Simulation summary

Within RPA, Th3P4-type La3S4 (on the r2SCAN structure) is found to have a bulk modulus of 93 GPa. When La3S4 (I-43d) is measured, the bulk modulus is 71.3 GPa (experimental value quoted in Table 1). BaPt3Al2 in P6/mmm was studied in r²SCAN, where its field gradient Vzz (Ba) equals 7.01 ×10²¹ V/m², its field gradient's asymmetry (Ba) equals 0.00, its quadrupole coupling size (Ba) equals 40.0 MHz, its highest NQR line (Ba) equals 20.0 MHz, its field gradient Vzz (Al) equals -2.25 ×10²¹ V/m² and its field gradient's asymmetry (Al) equals 0.00. Within LDA, A15 Mo3Ge in Pm-3n is found to have a density of states within about 0.4 eV of the Fermi level of 0.522 states/eV per atom. La5Cu4P4O4Cl2 in I4/mmm was studied in r²SCAN, where its formation energy equals -2.18 eV/atom. Within HSE06, the N(i) defect in Hf2ON2 in P1 (remark: further charges may be stable) is found to have a transition level above valence band (+3/+1) of 1.13 eV, a transition level below conduction band (+3/+1) of 2.03 eV, a transition level above valence band (+1/-1) of 1.58 eV and a transition level below conduction band (+1/-1) of 1.59 eV. Hf2AgIn3 in P4/mmm was studied in r²SCAN, where its resistivity times mean free path along worst axis equals 19.0 ×10⁻¹⁶ Ω m². BaB2S4 in Cccm was studied in r2SCAN shifted to the HSE06 gap, where its onset of direct absorption at 1 per μm equals 4.24 eV, its computed onset above band gap equals 0.89 eV, its onset of direct absorption at 10 per μm equals 4.88 eV, its direct absorption at 589 nm equals 0.00 per μm and its efficiency of an ideal solar cell 0.5 μm thick by direct absorption equals 0.0 %. Within r2SCAN+rVV10, RbCuMgSe2 in Cmme is found to have a hole mass (along a) of 0.75 m_e, a hole mass (along c) of 2.1 m_e and a hole mass (along b) of 15 m_e.